DFT results

compound	space group	system	theory	remark	calculated band gap [eV]	experiment
GaWNb₆	Pm-3	-	r²SCAN	-	0.00	-
Ba₂CoS₃O₉	P-1	-	r2SCAN+U	-	3.15	-
Cd₇Se₅Te₂	R-3m	-	HSE	-	0.00	-
HfTeHBr	R3m	-	rVV10	-	1.44	-
In₃AgCa₂	Pmm2	-	r²SCAN	-	0.00	-
Na₂SO₄	Cmcm	-	HSE	-	7.10	-
TcLiNaBr₆	P-31c	-	HSE	-	2.64	-
In₂HgTe₄	I-42m	-	HSEsol	-	1.17	band gap = 0.9 eV (defect stannite, single crystal, 300 K, direct, E perpendicular to c, electroreflectance)
orthorhombic FeB₄	-	-	r²SCAN	-	0.00	band gap = 0 eV (a metal, no gap)
NaTl2WF6	C2/m	-	r2SCAN+U	-	2.21	-
Ga₂CuLiTe₄	I-4	-	HSE	-	1.81	-
Cs3Au2Br	Immm	-	LDA	-	2.31	-
Hg₉BeMg₂S₆Te₆	Cm	-	B3LYP	-	0.62	-
MoTiAgO₆	P1	-	HSE	-	1.77	-
AmPa₂O₆	P-3m1	-	HSE	-	0.00	-
PtHfGe	Pnma	(010) biaxial strain, ε_∥ = +1.5%, ε_⊥ = 0	HSE12s	-	0.00	-
SnS	P6₃/mmc	-	HSE	-	0.00	SnS (phase not stated): band gap = 1.1 eV (indirect, bulk)
Al₃ZnAg₂	P6₃/mmc	-	r²SCAN	-	0.00	-
Ge₂Te₃	P-31m	-	r2SCAN+rVV10	-	0.00	-
TlInCr₂O₈·2H₂O	C2/m	-	HSE	-	3.28	-
PbCdSn2Se4	P2/m	+1.6% biaxial strain in the (001) plane	WC	-	0.00	-
AlSe	R-3m	-	vdW-DF2	-	1.42	-
LiF	Fm-3m	-	r²SCAN	-	10.33	band gap = 14.2 eV (single crystal, direct)
V₄SrBaN₈	P-31m	-	HSE	-	2.27	-
Be₂La₂SiO₇	P2₁	-	HSE	-	6.19	-
AlPt₂O₆	P4₂/mnm	-	HSE	-	0.00	-
wurtzite CdO	P63mc	+3% biaxial strain in the (10-10) plane	HSE	-	1.03	unstrained CdO (Fm-3m): optical gap = 2.1 eV (mostly optical gaps, may exceed electronic gap)
SnAu₆Ba₂Sb	C2/m	-	r²SCAN	-	0.00	-
Ga₂AsSb	Cm	+3% strain along [100], no Poisson relaxation	CAM-B3LYP	-	2.77	unstrained GaAs0.5Sb0.5 (alloy, F-43m): band gap = 0.81 eV
MnMg₃₀BaO₃₂	P4/mmm	-	HSE	-	3.99	-
pilsenite (Bi₄Te₃)	-	-	HSE	-	0.00	-
hexagonal Sm₂O₃	P-3m1	-	HSE	4f levels left out	5.42	Sm2O3 (phase not stated): band gap = 5.0 eV